Simulation summary

With RPBE, we obtain for NSU (P4/nmm) (compare: unasked) a GGA-RPBE atomic volume of 16.04 Å³ per atom, an energy of formation E_f at the RPBE level of -1.333 eV atom⁻¹ and a maximum atomic moment m_max at the RPBE level of 0.92 μ_B. With RPBE, we obtain for GeO6Sr4 (R-3c) (compare: mixture) a GGA-RPBE atomic volume of 15.50 Å³ per atom and an energy of formation E_f at the RPBE level of -2.300 eV atom⁻¹. Calculations on PdTe4Y5 (R-3m) (compare: mixture) with RPBE yield a GGA-RPBE atomic volume of 29.55 Å³ per atom and an energy of formation E_f at the RPBE level of -1.185 eV atom⁻¹. Calculations on Li3Pd (Fm-3m) (compare: elements) with RPBE yield a GGA-RPBE atomic volume of 15.43 Å³ per atom and an energy of formation E_f at the RPBE level of -0.304 eV atom⁻¹. Experimentally, Li3Pd (Fm-3m) has a volume of 14.80 Å³/atom (diffraction).